{"formula": "wurtzite mercury telluride", "case": "at the lattice parameters of CdTe", "xc": "PBEsol", "K_0 [GPa]": 44, "experiment": "unstrained HgTe (zincblende, F-43m): bulk modulus 44 GPa"}
{"formula": "CaPtGe3", "sg": "I4mm", "xc": "r²SCAN", "K_0 [GPa]": 93}
{"formula": "Sr2PdSe3", "sg": "Immm, orthorhombic", "xc": "SevenNet-l3i5 (machine-learned potential)", "K_0 [GPa]": 45}
{"formula": "MnZrS2", "sg": "P63/mmc, hexagonal", "xc": "r²SCAN", "K_0 [GPa]": 108}
{"formula": "Ba3Al3Si2GeH3", "sg": "R3, rhombohedral", "xc": "PET-OMAD-S (machine-learned potential)", "K_0 [GPa]": 48}
{"formula": "ScAg2", "sg": "I4/mmm", "xc": "PET-OMAD-S (machine-learned potential)", "K_0 [GPa]": 98}
{"formula": "LuHf4Ga4As", "sg": "Pmmn, orthorhombic", "xc": "r²SCAN", "K_0 [GPa]": 119}
{"formula": "cubic zinc sulfide", "xc": "PBE", "K_0 [GPa]": 68, "experiment": "bulk modulus 76.9 GPa (zincblende, experimental value quoted from literature)"}
{"formula": "LiAg2AlF6", "sg": "Fm-3m, cubic", "xc": "r²SCAN", "K_0 [GPa]": 79}
{"formula": "cristobalite-type boron arsenate", "sg": "I-4, tetragonal", "case": "6 GPa", "xc": "PBEsol", "K_0 [GPa]": 74, "experiment": "BAsO4 (I-4): bulk modulus 49 GPa (powder, high-pressure X-ray diffraction)"}
{"formula": "Cr2ReSi6", "sg": "I4/mmm, tetragonal", "xc": "r²SCAN", "K_0 [GPa]": 224}
{"formula": "IrCuAl2", "sg": "P4/mmm, tetragonal", "xc": "PBEsol", "K_0 [GPa]": 187}
{"formula": "Li3NbO4", "sg": "I-42m", "case": "no spin", "xc": "r²SCAN", "K_0 [GPa]": 65}
{"formula": "MoAl5B2C2", "sg": "P-6m2, hexagonal", "case": "spin-unpolarized", "xc": "r²SCAN", "K_0 [GPa]": 167}
{"formula": "K2Mg2SbP", "sg": "Imma, orthorhombic", "xc": "LDA", "K_0 [GPa]": 30}
{"formula": "La2Eu2C2Cl5", "sg": "Immm, orthorhombic", "xc": "r²SCAN+rVV10", "K_0 [GPa]": 47}
{"formula": "LiCu2Ge", "sg": "Fm-3m, cubic", "xc": "PET-OMAD-S (machine-learned potential)", "K_0 [GPa]": 98}
{"formula": "YSc3Ni4Bi4", "sg": "P-43m, cubic", "xc": "PET-OMAD-S (machine-learned potential)", "K_0 [GPa]": 94}
{"formula": "TiNbAlC", "sg": "P-6m2, hexagonal", "xc": "PBEsol", "K_0 [GPa]": 169, "experiment": "TiNbAlC (alloy, P63/mmc): bulk modulus 183 GPa (synchrotron XRD in diamond anvil cell)"}
{"formula": "Ti2Ru4PtAl3", "sg": "R3m, rhombohedral", "xc": "PET-OMat-S (machine-learned potential)", "K_0 [GPa]": 204}
{"formula": "In2GaAs3", "sg": "I-4m2", "xc": "PET-OMAD-S (machine-learned potential)", "K_0 [GPa]": 56}
{"formula": "TaWMoRu", "sg": "F-43m, cubic", "xc": "MACE-MPA-0 (machine-learned potential)", "K_0 [GPa]": 294}
{"formula": "MgCu2", "sg": "P6/mmm", "xc": "PBEsol", "K_0 [GPa]": 94, "experiment": "MgCu2 (Fd-3m): bulk modulus 88 GPa (single crystal, 300 K, adiabatic, from single-crystal elastic constants)"}
{"formula": "CsCl-type TiRe", "xc": "LDA", "K_0 [GPa]": 261}
{"formula": "defect chalcopyrite HgIn2Te4", "xc": "PBEsol", "K_0 [GPa]": 26, "experiment": "HgIn2Te4 (defect stannite, I-42m): bulk modulus 29.9 GPa (single crystal, ultrasonic pulse superposition)"}
{"formula": "TiV2W3N6", "sg": "Imm2, orthorhombic", "xc": "MACE-MPA-0 (machine-learned potential)", "K_0 [GPa]": 358}
{"formula": "AlB2-type terbium diboride", "xc": "PBE", "K_0 [GPa]": 162}
{"formula": "HfTiCN", "sg": "P3m1, trigonal", "xc": "PBEsol", "K_0 [GPa]": 235}
{"formula": "defect chalcopyrite cadmium gallium telluride", "sg": "I-4, tetragonal", "xc": "PBEsol", "K_0 [GPa]": 31}
{"formula": "Ca4TeS3", "sg": "Pm-3m", "xc": "PBE", "K_0 [GPa]": 49}
{"formula": "MoVC2", "sg": "P-3m1, trigonal", "xc": "PET-OMAD-S (machine-learned potential)", "K_0 [GPa]": 318}
{"formula": "BaPb3F8", "sg": "Pm-3m, cubic", "xc": "PBEsol", "K_0 [GPa]": 73}